Calculated properties

Task: estimate the r2SCAN+rVV10 result for non-crystalline IZO (In:Zn = 77:23) (remark: a learned potential made the glass).
Answer: density 6.67 g/cm³

Q: What does PBE0 give for Rb5Li6B11O22 (C2)?
A: The volume is 12.5 Å³/atom.
In experiments on it, the volume is 12.34 Å³/atom (153 K, diffraction).

Task: estimate the r²SCAN result for NiIrAs (P4/nmm).
Answer: states at Fermi level with spin-orbit coupling 0.12 per eV per atom

Task: estimate the HSE06 result for Pd2Se3 (R-3m) (at a pressure of 3 GPa).
Answer: density of states within about 0.2 eV of the Fermi level 0.421 states/eV per atom

Q: What does r2SCAN and r2SCAN+rVV10 give for GeP2Se6 (R3)?
A: The refractive indices for light polarised (across c) is 3.355 and the refractive indices for light polarised (along c) is 2.633.

Task: estimate the rVV10 result for C18H16N2S4 (P-1).
Answer: volume 11.1 Å³/atom

Task: estimate the PBEsol result for GdGa3O6 (R3).
Answer: shear modulus (Hill average) 68.12 GPa, Young's modulus (Hill average) 180.8 GPa, highest zone-centre vibration of the computed cell 666.0 cm⁻¹, largest spin moment on one atom 6.832 μB, energy of mixing from Ga2O3 and Gd2O3 in the R-3c structure 46.74 meV/atom and Poisson's ratio (Hill average) 0.327

Q: What does r2SCAN+rVV10 give for InSnBr2F (P21/m)?
A: The energy above hull is 45 meV/atom, the cohesive energy is 3.24 eV/atom, the density is 5.01 g/cm³ and the formation energy with spin-orbit coupling is -1.239 eV/atom.

Q: What does r²SCAN give for Mg2SiO4 (I-42d) (remark: signs depend on the cell's orientation)?
A: The piezoelectric strain coefficient (d14) is 10.2 pC/N and the piezoelectric strain coefficient (d36) is 29.4 pC/N.

Q: What does r²SCAN give for WFe2Ni (I-4m2)?
A: The absorption of a small sphere in water (400 to 700 nm) is 7.7 μm²/μm³ and the absorption of a small sphere in water (700 to 1350 nm) is 3.8 μm²/μm³.

Q: What does r2SCAN shifted to the HSE06 gap give for CdAmTiSbO7 (Imma)?
A: The refractive index at long wavelengths is 2.10, the electronic permittivity is 4.42, the refractive index at 589 nm is 2.18, the birefringence at long wavelengths is 0.062, the birefringence at 589 nm is 0.108 and the onset of direct absorption at 1 per μm is 2.73 eV.

Q: What does r²SCAN give for CaPd2Ge (Pnma)?
A: The absorption of a small sphere in water (400 to 700 nm) is 19 μm²/μm³ and the absorption of a small sphere in water (700 to 1350 nm) is 7.6 μm²/μm³.